- Mn5Ge, (100)-oriented slab, about 7 Å thick: PBEsol (remark: doubtful) magnetic moment 0.7 Bohr magnetons per atom
- L12-ordered CoPt3, spins parallel: LDA (VWN) magnetic moment 0.7 Bohr magnetons per atom [observed: Co0.25Pt0.75 (Pm-3m): saturation moment per atom 0.61 μB]
- Eu2CN2Cl2 (C2/m): DD-r2SCANH magnetic moment 2.0 Bohr magnetons per atom
- Ba2ZnUO6 (Fm-3m): HSEsol magnetic moment 0.0 Bohr magnetons per atom